Experimental results

## Zn2CuAu (Fm-3m, 16 atoms per cell, diffraction)
Measured results
volume of the unit cell: 230 Å³

## Y2Al3Si2 (C2/m, 14 atoms per cell, 293 K, diffraction)
Measured results
volume of the unit cell: 267.6 Å³

## CsLuCdTe3 (Cmcm, 24 atoms per cell, 293 K, diffraction)
Measured results
volume of the unit cell: 873.5 Å³

## C11H7 (P21, 72 atoms per cell, 150 K, diffraction)
Measured results
volume of the unit cell: 686.7 Å³